First-principles data

[r2SCAN+U] rhombohedral CaVO₂ (space group No. 166): √⟨u²⟩ per Cartesian component for Ca at 0 K = 0.043 Å, √⟨u²⟩ per Cartesian component for V at 0 K = 0.039 Å, √⟨u²⟩ per Cartesian component for O at 0 K = 0.053 Å
[r2SCAN+rVV10] monoclinic Bi₂O₃(010) covered by orthorhombic Ag₃Sn(001): minimum interfacial distance = 2.09 Å, interface dipole potential = 0.912 eV
[r2SCAN and r2SCAN+rVV10] tetragonal SrCuPS₄ (space group No. 82) (remark: signs depend on the cell's orientation): electronic contribution to the Pockels coefficient r51 = 5.36 pm/V, electronic contribution to the Pockels coefficient r13 = 4.59 pm/V, electronic contribution to the Pockels coefficient r41 = 2.07 pm/V, electronic contribution to the Pockels coefficient r63 = 1.78 pm/V
[r2SCAN+rVV10] monoclinic La₃ZnAlSeS₆ (space group No. 4): cell volume per atom = 23 Å³/atom
[r2SCAN] orthorhombic La₂AgAl₃ (space group No. 69): worst-axis resistivity scaling figure of merit ρ0 × λ = 29.8 ×10⁻¹⁶ Ω m²
[r2SCAN] BaPdCuGa2 (space group P4/nmm): cell volume per atom = 21 Å³/atom
[a dielectric-dependent hybrid with spin–orbit coupling] KTa₀.₇₅Nb₀.₂₅O₃/NaNbO₃ heterostructure, coherently strained to (001)-oriented KTa₀.₇₅Nb₀.₂₅O₃ (remark: this method failed a lab check: barrier for electrons): conduction band lineup (second layer measured from the first layer) = -0.115 eV
[HSE06] Yb2MgS4 (space group Fd-3m): maximum absolute local magnetic moment on Yb (atomic-sphere integration) = 0.98 Bohr magnetons
[r2SCAN] orthorhombic IrCuAl₂ (space group No. 67): iridium 5d density of states at the Fermi energy per eV per iridium atom = 0.14, copper 3d density of states at the Fermi energy per eV per copper atom = 0.008, aluminum 3p density of states at the Fermi energy per eV per aluminum atom = 0.050
[r2SCAN+U] monoclinic Pb₂YNpO₆ (space group No. 14): number of 6s electrons per lead atom in filled states = 1.8, Pb 6s-band center vs. VBM (occupied states) = -6.26 eV, number of 6p electrons per lead atom in filled states = 0.9, Pb 6p-band center vs. VBM (occupied states) = -3.47 eV, number of 4d electrons per yttrium atom in filled states = 1.2, Y 4d-band center vs. VBM (occupied states) = -3.57 eV
[PBEsol] WMoO6 (space group P4/mmm): cell volume per atom = 14 Å³/atom
[r2SCAN] HfPdP (space group P-62m): C11 = 263 GPa, C12 = 137 GPa, C13 = 128 GPa, C33 = 252 GPa, C44 = 85.1 GPa
[r2SCAN+U] CuSiO3 (space group C2/c): cell volume per atom = 10 Å³/atom [experiment: CuSiO3 (R-3): volume 15.50 Å³/atom (diffraction)]
[PBEsol] monoclinic CuAgSbO₃ (space group No. 7), on the lattice of CuAgBiO3 (remark: doubtful): electron effective mass = 2.13 m_0
[r2SCAN] perovskite EuRhO₃: C44 = 46.1 GPa, C55 = 104 GPa, C66 = 80.6 GPa
[r2SCAN+rVV10] Ba4SeS3 (space group P2/m), at 600 K: ω at 50% κph accumulation = 44 cm^-1, ω at 90% κph accumulation = 100 cm^-1
[r2SCAN] rhombohedral Th₃ZrC₄ (space group No. 166), (011̄5) facet: surface energy γ = 1.1 J m-2
[r2SCAN] cubic Ca₃Mn₄Ge₄ (space group No. 217): ΔHf = -0.5 eV atom⁻¹
[r2SCAN+rVV10] Sn6PoSe5 (space group C2/m): tin 5s density of states at the Fermi energy per eV per tin atom = 0.00, tin 5p density of states at the Fermi energy per eV per tin atom = 0.002, polonium 6p density of states at the Fermi energy per eV per polonium atom = 0.001, selenium 4p density of states at the Fermi energy per eV per selenium atom = 0.001
[r2SCAN] Ta2NiGe (space group P21/m): colour parameter L* = 75, CIE a* = 1, CIELAB yellow-blue coordinate b* = 3, CIELAB chroma C* = 3
[PBEsol] tetragonal Ru₅Sn₇ (space group No. 107): C44 = 52.83 GPa, Poisson's ratio from the Hill-averaged bulk and shear moduli = 0.329
[r2SCAN] orthorhombic Ca₂Ni₂Au (space group No. 71): computed band-gap energy = 0.0 eV
[r2SCAN+rVV10] triclinic C₇H₁₁KO₉S (space group No. 2): electric field gradient Vzz at K = -1.24 ×10²¹ V/m², asymmetry parameter of the electric field gradient at K = 0.97, magnitude of e²qQ/h at the K site = 1.81 MHz, highest NQR transition frequency for K = 1.04 MHz, electric field gradient Vzz at S = -1.93 ×10²¹ V/m², asymmetry parameter of the electric field gradient at S = 0.92
[PBEsol] orthorhombic ZrAlB₄ (space group No. 47), 1 + 1 superlattice: electron-phonon interaction constant lambda = 0.316, electron mean free path at 300 K = 17.59 nm